Simulation summary

Q: What does r2SCAN+rVV10 give for Bi5S7 (space group C2/m)?
A: The bulk modulus K is 44 GPa.

Task: estimate the r2SCAN result for Sc6FeZn5 (space group Immm, No. 71).
Answer: bulk modulus K 80 GPa

Task: estimate the r2SCAN result for ZrTiIr (space group Imma).
Answer: bulk modulus K 185 GPa

Task: estimate the r2SCAN+D4 result for TaNbW2S8 (space group Pmm2, No. 25).
Answer: bulk modulus K 54 GPa

Task: estimate the r2SCAN+rVV10 result for La4SnPSe2 (space group P2/m).
Answer: bulk modulus K 66 GPa

Q: What does PET-OMat-S (machine-learned potential) give for TaNiTi2 (space group P4/mmm, No. 123)?
A: The bulk modulus K is 150 GPa.

Task: estimate the r2SCAN result for NaAlSi (space group P4/nmm).
Answer: bulk modulus K 44 GPa

Q: What does r2SCAN give for Au2CdBi (space group P-6m2, No. 187)?
A: The bulk modulus K is 86 GPa.

Task: estimate the r2SCAN result for MgCu6Al6 (space group Immm, No. 71).
Answer: bulk modulus K 120 GPa

Task: estimate the r2SCAN result for LaAg7Zn5 (space group Imm2, No. 44).
Answer: bulk modulus K 93 GPa

Task: estimate the r2SCAN+U result for AgFeF5 (space group C2/c, No. 15).
Answer: bulk modulus K 30 GPa

Task: estimate the r2SCAN+rVV10 result for K2Ag2HfTe4 (space group C222, No. 21).
Answer: bulk modulus K 23 GPa

Task: estimate the r2SCAN result for MgCuSn (space group F-43m, No. 216).
Answer: bulk modulus K 74 GPa

Task: estimate the r2SCAN result for BiCu2S3 (space group Fdd2, No. 43).
Answer: bulk modulus K 57 GPa

Task: estimate the r2SCAN result for Li13Ni6Ge5O21F3 (space group Cm).
Answer: bulk modulus K 131 GPa

Task: estimate the r2SCAN result for Zr2Pd4Cu3 (space group C2/m, No. 12).
Answer: bulk modulus K 166 GPa

Task: estimate the r2SCAN+rVV10 result for ScHfSb (space group P4/nmm, No. 129).
Answer: bulk modulus K 97 GPa

Q: What does optB88-vdW give for LaPo (space group Fm-3m, No. 225)?
A: The bulk modulus K is 51 GPa.

In experiments on CrO2 (P42/mnm), the bulk modulus is 235 GPa (powder, high-pressure X-ray diffraction).
Task: estimate the r2SCAN result for CrO2 (space group Pbcn, No. 60).
Answer: bulk modulus K 243 GPa

Q: What does r2SCAN give for AgCuHgSiS4 (space group I-4, No. 82)?
A: The bulk modulus K is 72 GPa.

Task: estimate the MACE-MPA-0 (machine-learned potential) result for HfNb3N4 (space group Pmm2, No. 25).
Answer: bulk modulus K 339 GPa

Q: What does r2SCAN+rVV10 give for Y4Bi3Te3 (space group P4mm)?
A: The bulk modulus K is 51 GPa.

Q: What does PBEsol give for ZrGaIn2 (space group I4/mmm, No. 139)?
A: The bulk modulus K is 96 GPa.

Task: estimate the r2SCAN+rVV10 result for Sr4HfP4 (space group P-43n).
Answer: bulk modulus K 50 GPa